First-principles data

| formula | space group | case | functional | remark | result | experiment |
|---|---|---|---|---|---|---|
| C₁₈H₁₄N₂O₄ | No. 2 | - | r²SCAN+rVV10 | - | C45 -11.4 GPa; C46 19.4 GPa; C56 -15.3 GPa | - |
| ZnAu2O4 | Fddd | - | r²SCAN | - | B_0 100 GPa | - |
| CaZnGe₂N₄ | No. 82 | - | MACE-MPA-0 (machine-learned potential) | - | formation enthalpy -0.41 eV per atom | - |
| AuTiF₆ (gold titanium fluoride) | No. 12 | - | r²SCAN+U+rVV10 | - | m_h* along b 16 m0; hole eff. mass (4° from c) 21 m0 | - |
| Sr-Rh compound Sr₄Rh | No. 64 | - | r²SCAN | - | density 3.36 g cm⁻³; signed distance to the hull of all other phases (positive above) -1 meV per atom; cohesive energy (E_coh) 2.69 eV per atom; electronic density of states at the Fermi level N(E_F) 0.70 per eV per atom | - |
| KYS₂ (potassium yttrium sulfide) | No. 166 | (112̄0) in-plane biaxial strain of +2% | HSE06 | - | calculated VBM–CBM gap 3.30 eV | KYS2 (R-3m): band gap 4.01 eV (doped, band edge in photoluminescence excitation) |
| C₂H₁₀CdCl₄N₂ | No. 14 | - | r²SCAN+rVV10 | - | carbon electric field gradient (V_zz) 3.67 ×10²¹ V/m²; C quadrupolar asymmetry parameter η_Q 0.41 | - |
| Ba-Au compound BaAu₃ | No. 47 | - | r²SCAN | - | ε_2 at 3 eV excluding the intraband (Drude) term 6.0; ε_2 at 5 eV excluding the intraband (Drude) term 5.0 | - |
| V₆CN | No. 34 | - | r²SCAN | - | density 5.99 g cm⁻³; cohesive energy (E_coh) 5.60 eV per atom; electronic density of states at the Fermi level N(E_F) 0.668 per eV per atom | - |
| MoSeS | No. 187 | H interstitial defect (Hᵢ) | DD-RSH-CAM | - | donor level (0/+) above E_v 0.95 eV; donor level (0/+) below E_c 0.06 eV | - |
| CaHfN₂ (calcium hafnium nitride) | No. 166 | - | r²SCAN | - | high-frequency edge of the phonon DOS 650 cm⁻¹; phonon band centre 333 cm⁻¹; Debye temperature from the first moment of the phonon density of states 639 K; largest gap in the vibrational density of states (VDOS) 0 cm⁻¹; phonon zero-point energy E_ZP 61.9 meV per atom; specific heat at constant volume at 298 K 0.320 J/g·K | - |
| SrAu6F8 | R-3 | - | PET-MAD-S 1.6 (machine-learned potential) | - | mean atomic volume 16.0 Å³/atom | - |
| Ba2Ni2In | R-3m | - | HSEsol | - | DOS near E_F (about ±0.2 eV) 0.769 states/eV per atom | - |
| TlGeSbI₆ | No. 149 | - | HSE06 | - | calculated VBM–CBM gap 2.08 eV | - |
| wolframite-type ScTaO₄ | No. 13 | -3% [010] uniaxial strain, lateral dimensions fixed | r²SCAN | - | calculated direct gap E_g,dir 4.723 eV | - |
| SnTe (tin telluride) | No. 166 | (0001) in-plane biaxial strain of +1.5% | optB88-vdW | doubtful: differences from other cells or methods may come from unequal k-meshes, smearings or other settings | wavenumber of the lowest-lying optical phonon at the Brillouin zone centre (negative if imaginary) 39.32 cm⁻¹ | - |
| BiSeO | I4/mmm | - | LDA | without LO-TO splitting | highest Γ-point phonon frequency 407 cm⁻¹ | - |
| CoAu2In | Pmmm | - | r²SCAN | doubtful: it relaxed to a cell whose proportions differ from the given one's by over 8% | mean atomic volume 17.0 Å³/atom | - |
| Ba₂SiSe₂S₂ | No. 11 | - | evGW0@PBEsol | - | calculated VBM–CBM gap 3.87 eV | - |
| monoclinic AlWO₄(201̄)/hexagonal MoS₂(0001) junction | - | - | r²SCAN+rVV10 with HSE06 band edges | - | valence band offset E_v(AlWO₄) − E_v(MoS₂) -1.55 eV; conduction band offset E_c(AlWO₄) − E_c(MoS₂) -0.67 eV | - |
| GaP | F-43m | He migration by the interstitial mechanism, zinc-blende, charge 0 | HSE06 | - | E_m (3D) 0.75 eV | - |
| Fe(AsF₆)₂F | No. 62 | - | r²SCAN+U+rVV10 | - | maximum local moment m_max 4.08 Bohr magnetons; volume magnetization μ_0M 0.00 T; FM stabilisation energy against the most favourable competing order -40 meV per magnetic atom | - |
| NaAu(IO₃)₄ | No. 14 | - | HSE06 | - | calculated E_g^dir 3.64 eV; calculated band gap in the presence of spin-orbit coupling 3.62 eV; calculated SOC-corrected minimum direct gap 3.68 eV | NaAu(IO3)4 (P1): band gap 2.6 eV |
| La₂Rh₅Sb₂ (lanthanum rhodium antimonide) | No. 123 | - | r²SCAN | - | Fermi-level DOS including spin-orbit effects 0.45 per eV per atom | - |